Calculated properties

| formula | space group | system | lab value | theory | remark | result |
|---|---|---|---|---|---|---|
| NaScGa2Cl6 | P21/c, no. 14 | - | - | r2SCAN+rVV10 | - | quadrupole coupling size (Sc) 2.33 MHz; highest NQR line (Sc) 0.476 MHz; field gradient Vzz (Ga) 1.06 ×10²¹ V/m²; field gradient's asymmetry (Ga) 0.44; quadrupole coupling size (Ga) 4.40 MHz; highest NQR line (Ga) 2.27 MHz |
| Ca4ZnO5 | R-3m | - | - | r2SCAN+rVV10 | - | net magnetic moment 0.00 μB per atom |
| C15H13NO3 | P-1, no. 2 | - | - | r2SCAN+rVV10 | - | field gradient Vzz (N) -10.0 ×10²¹ V/m²; field gradient's asymmetry (N) 0.27; quadrupole coupling size (N) 4.96 MHz; highest NQR line (N) 4.06 MHz |
| WNbPt2 | Cmmm, no. 65 | - | - | DFT (r2SCAN) | - | density 17.61 g/cm³; mean distance to the nearest neighbour 2.760 Å; lattice constant a 5.532 Å; lattice constant b 8.239 Å; lattice constant c 2.760 Å; mean distance from the Nb site to its 12 nearest neighbours 2.813 Å |
| C22H28CuN2O10 | P-1, no. 2 | - | - | r2SCAN+rVV10 | - | distance to the next valence band of its spin 0.41 eV; distance to the valence top of the other spin 0.08 eV |
| Zr4Co2In4Sn(001) slab | P2/m, no. 10 | terminated by a half layer of Sn over ZrIn | - | DFT (r2SCAN) | - | work function 4.27 eV |
| PmLuSe3 | Cmcm, no. 63 | - | - | r2SCAN+rVV10 | - | distance to the next valence band 0.26 eV |
| ZnCo2MnO4 | Pmc21, no. 26 | - | - | r2SCAN+U | - | volume 12.2 Å³ per atom |
| AgCu2GeS4 | I-42m, no. 121 | - | - | DFT (r2SCAN) | - | electrons per atom (filled shells, Ge 4p) 2.2; electrons per atom (filled shells, S 3p) 4.7; band centre from the Fermi level (filled shells, S 3p) -3.67 eV |
| LaCu2Sb2 | Cmcm, no. 63 | - | - | DFT (r2SCAN) | - | formation energy -0.61 eV per atom |
| La3SnO6 | R-3, no. 148 | - | - | DFT (r2SCAN) | - | formation energy -3.13 eV per atom |
| Y3SiTe2 | C2/c | - | - | r2SCAN+rVV10 | - | volume 27.7 Å³ per atom |
| Al1.75Y0.25O3 | R-3c | random alloy | - | hybrid DFT (HSE06) | - | calculated band gap with spin-orbit coupling 6.84 eV |
| ZrAu7 | Fm-3m | - | - | OFR2 | - | calculated band gap 0.00 eV |
| LaInO3/BaZrO3 on BaZrO3(001) | - | - | - | a dielectric-dependent hybrid with spin–orbit coupling | - | hole barrier from the first layer into the second 0.288 eV; calculated first layer's gap 4.639 eV; calculated second layer's gap 5.163 eV |
| LiCuP2O6 | C2/c, no. 15 | - | - | DFT (r2SCAN) | - | electron density of states mass 0.71 m_e; effective density of conduction states at 300 K 1.5e+19 per cm³; distance to the next conduction band 2.22 eV; hole mass 5.1 m_e; hole density of states mass 4.3 m_e; effective density of valence states at 300 K 2.3e+20 per cm³ |
| YCu2 | Imma, no. 74 | - | volume 18.07 Å³/atom (diffraction) | DFT-PBEsol | - | volume 17.1 Å³ per atom |
| Ta3SeBr4Cl3 | P3m1, no. 156 | - | - | hybrid DFT (HSE06) | - | calculated least direct gap 1.64 eV; calculated band gap with spin-orbit coupling 1.64 eV; calculated least direct gap with spin-orbit coupling 1.64 eV |
| CaCoIn5 | P4/mmm, no. 123 | - | - | DFT (r2SCAN) | metallic, and in good metals electrons carry most of the heat | bulk over shear modulus 1.66; longitudinal sound speed 3.82 km/s; transverse sound speed 2.21 km/s; mean sound speed 2.45 km/s; Debye temperature 258 K; minimum lattice thermal conductivity 0.57 W/(m K) |
| Bi3TeBr7 | P3m1 | - | - | r2SCAN shifted to the HSE06 gap with spin–orbit coupling | - | calculated onset above band gap 0.26 eV; onset of direct absorption at 10 per μm 2.23 eV; direct absorption at 589 nm 0.00 per μm; efficiency of an ideal solar cell 0.5 μm thick by direct absorption 16.8 % |
| ZrNi4Ag | F-43m, no. 216 | +2.4% biaxial strain in the (001) plane | - | r2SCAN+SOC | - | density of states within about 0.2 eV of the Fermi level 0.645 states/eV per atom; energy relative to the unstrained cell 13.39 meV/atom; mean in-plane stress, positive in tension 6.575 GPa |
| NbNiTe5 | Cmcm, no. 63 | electrons | - | r2SCAN with spin–orbit coupling | The undoped crystal's own electrons and holes change the coefficient by 10 μV/K or more up to 10²⁰ per cm³ at 300 K, up to 10²¹ at 600 K and up to 10²¹ at 900 K, and the second set's often at heavier doping and lower temperature too. Those values hang on the overlap, and on giving electrons and holes the same relaxation time. r2SCAN can close a real gap. HSE06 gives these bands no gap | highest power factor over relaxation time (300 K) 0.00022 ×10¹⁰ W/(m K² s); highest power factor over relaxation time (600 K) 0.070 ×10¹⁰ W/(m K² s); highest power factor over relaxation time (900 K) 0.36 ×10¹⁰ W/(m K² s) |
| RhSnF6 | P-1 | - | - | DFT (r2SCAN) | - | field gradient Vzz (Rh) -17.3 ×10²¹ V/m²; field gradient's asymmetry (Rh) 0.02; field gradient Vzz (Sn) -10.4 ×10²¹ V/m²; field gradient's asymmetry (Sn) 0.08 |
| Li3Ba3Sm2ScO9(011) slab | C2/c, no. 15 | - | - | r2SCAN+rVV10 | 4f levels left out | surface semilocal electron affinity 1.62 eV; surface semilocal ionisation energy 5.02 eV |
| CaLa3Mn4O12 | Pm | - | - | r2SCAN+U | - | formation energy -2.91 eV per atom |
| AlB2P2As | C2 | Sb substituting for P (next to 2 Al and 2 B), 1 in 12 | - | hybrid DFT (HSE06) | - | substitution energy 1.57 eV |
| ScPd2AuZn2 | P-3m1, no. 164 | - | - | DFT (r2SCAN) | - | bulk modulus 134 GPa |
| Bi2O3 | R-3c, no. 167 | - | - | DFT-PBEsol | - | elastic constant C11 118.9 GPa; elastic constant C12 117.7 GPa; elastic constant C13 38.21 GPa; elastic constant C33 76.90 GPa; elastic constant C44 27.33 GPa |
| Co(H2PO2)Cl·H2O | Pbca, no. 61 | - | - | r2SCAN+U+rVV10 | - | field gradient Vzz (Cl) 6.84 ×10²¹ V/m²; field gradient's asymmetry (Cl) 0.65; quadrupole coupling size (Cl) 13.5 MHz; highest NQR line (Cl) 7.22 MHz |
| LiV4O4F | I4/m, no. 87 | - | - | r2SCAN+U | - | largest atomic moment 2.15 μB; magnetisation 0.00 T; lead of parallel spins over the best other order -267.9 meV per magnetic atom |
| AgPdO2 | C2/m, no. 12 | - | - | DFT (r2SCAN) | - | electron density of states mass 0.52 m_e; effective density of conduction states at 300 K 9.5e+18 per cm³; distance to the next conduction band 1.79 eV; hole mass 2.0 m_e; hole density of states mass 3.6 m_e; effective density of valence states at 300 K 1.7e+20 per cm³ |
| non-crystalline 80Al2O3·20La2O3 | - | - | - | r2SCAN+rVV10 | a learned potential made the glass | mean Born charge (Al) 2.71 e; mean Born charge (La) 3.95 e; mean Born charge (O) -1.97 e |